Calculations on Li2FeInO4 (Amm2) with r²SCAN yield a density of 4.36 g/cm³ and a cohesive energy of 4.55 eV/atom.
With PBEsol, we obtain for cubic aluminum monophosphide a lattice constant a of 5.469 Å, a density of 2.353 g/cm³ and a mean distance to the nearest neighbour of 2.368 Å. Experimentally, it has a = 5.45 Å (zincblende, 298 K) and a density of 2.4 g/cm³ (cubic, 300 K).
With PBEsol, we obtain for AlBAs$_{2}$ (No. 115) ((001) biaxial strain, ε = +1%) a volume of 18.2 Å³ per atom.
With HSE06@PBE, we obtain for MgZn2O3 (I-4m2) (+1% biaxial strain in the (100) plane) a computed smallest direct gap of 3.165 eV. Experiment gives MgZn2O3 (alloy, P63mc) a band gap of 3.99 eV (film, optical transmission).
Calculations on CuAu-ordered GaAlAs2 (P-4m2) with PBEsol yield a shear modulus (Hill average) of 41.21 GPa, a Young's modulus (Hill average) of 103.5 GPa, a Poisson's ratio (Hill average) of 0.256, a Vickers hardness (empirical estimate) of 6.223 GPa and a longitudinal speed of sound in a polycrystal of 5.286 km/s.
Calculations on SrCd$_{2}$In$_{2}$ (No. 139) with r²SCAN yield a volume of 27.5 Å³ per atom.
With r²SCAN+rVV10, we obtain for Na2Ba2OTe2 (I4/mmm) an energy of formation of -1.90 eV per atom.
Calculations on Hf$_{2}$Ga$_{3}$ (No. 43) with PBE yield a net moment of 0.00 μB per atom.